DFT results

LDA run on KAlO₂ (potassium aluminate) (space group Pbca, no. 61), -0.8% biaxial strain in the (001) plane finished: electron effective mass m* = 0.44 m₀
r2SCAN+rVV10 run on BiCaBa (space group P4/nmm, no. 129) finished: lightness (L*) = 65, redness (a*) = -2, CIE b* = -7, chroma C* = 7
r2SCAN+rVV10 with HSE06 band edges run on hexagonal cesium cadmium bromide, Ba substitutional on Cs finished: charge-state transition level (+1/0) referenced to the VBM = 3.21 eV, charge-state transition level (+1/0) under the CBM = 0.91 eV
r2SCAN shifted to the HSE06 gap run on ScAgF₄ (space group Cmmm, no. 65) finished: a-axis refractive index at 589 nm = 1.60, refractive index for 589 nm light polarised parallel to the b-axis = 1.51, n (E ∥ c, λ = 589 nm) = 1.56
r2SCAN+rVV10 run on TlPO₂F₂ (thallium difluorophosphate) (space group Cmcm, no. 63) finished: volume per atom = 16 Å3/atom
r2SCAN+rVV10 run on Pd3VTe8 (space group C2/m) finished: number of electrons in occupied 4d states per Pd atom = 9.1, Pd 4d-band center vs. E_F (occupied states) = -3.80 eV, number of electrons in occupied 3d states per V atom = 3.9, V 3d-band center vs. E_F (occupied states) = -1.39 eV, number of electrons in occupied 5s states per Te atom = 1.9, Te 5s-band center vs. E_F (occupied states) = -11.52 eV
PBEsol run on Ca₃BaGe₈ (space group R32, no. 155), -3% uniaxial strain along [0001] finished: frequency of the lowest Γ-point optical mode (negative values denote imaginary frequencies) = -46.40 1/cm
HSE06+D3 run on SnSe2 (space group R-3m), +1% uniaxial strain along [11-20] finished: calculated smallest direct gap = 1.404 eV, strain energy per atom = 0.785 meV per atom, σ_uniaxial (tensile > 0) = 0.933 GPa; vs observed: unstrained SnSe2 (P-3m1): smallest direct gap = 1.62 eV (optical measurement)
r2SCAN+U run on Fe₄AgF₁₄ (space group C2/c, no. 15) finished: E_form = -2.4 eV atom⁻¹
PBEsol run on PtCo₂Fe, (100) film, about 7 Å thick, with Cu for the outermost Fe finished: net spin moment = 1.3 μ_B/atom
r2SCAN+rVV10 and r2SCAN run on HgZn3Te4 (space group Pmn21) finished: band center of the strongest IR absorption = 176 1/cm, absolute infrared intensity of the most intense band = 179 km/mol, sum of infrared (IR) band intensities = 1048 km/mol, highest polar longitudinal optical phonon frequency = 202 1/cm
r2SCAN run on SrScZn4 (space group P6/mmm) finished: avg. Bader vol. (Sr) = 21.4 Å^3, avg. Bader vol. (Sc) = 11.9 Å^3, avg. Bader vol. (Zn) = 22.9 Å^3